formula; space group; case; expt.; method; cell volume per atom [A^3/atom]
hexagonal Sr3CrN3; #176; -; -; r2SCAN; 19.6
hcp titanium; -; -; volume 17.66 Å³/atom (diffraction); SevenNet-0 (machine-learned potential); 17.4
monoclinic SnP4O12; #15; -; -; r2SCAN; 12.8
Mn4ZnC2As; P-6m2; -; -; r2SCAN; 11.3
monoclinic Ca2Fe2Pb2C; #12; -; -; PET-OMAD-S (machine-learned potential); 19.6
Cu2HgPbS4; I-42m; +1% biaxial strain in the (001) plane; -; PET-OMat-S (machine-learned potential); 22.9
rhombohedral Ge2Se3; #166; -; -; vdW-DF-cx; 21.7
monoclinic Ba2LaS3; #12; -; -; r2SCAN+rVV10; 29.6
trigonal indium tellurate (In2TeO6); #150; -; -; r2SCAN+rVV10; 12.3
rhombohedral ordered Mg0.4Cd0.6S; #166; +1% isotropic strain within the (10-10) plane; -; r2SCAN; 19.5
cubic AuZn5; #216; -; -; PBEsol; 14.5
C10H10BrNO3S; P-1; -; -; r2SCAN+rVV10; 10.4
hexagonal Hf4C2SbAs; #187; -; -; r2SCAN; 16.6
monoclinic CaTiGeO5; #15; -; -; HSE06; 12.1
ZrI2Br; Amm2; -; -; r2SCAN+D3(BJ); 36.7
Ti2V4Al3C3; C2/c; -; -; r2SCAN; 12.4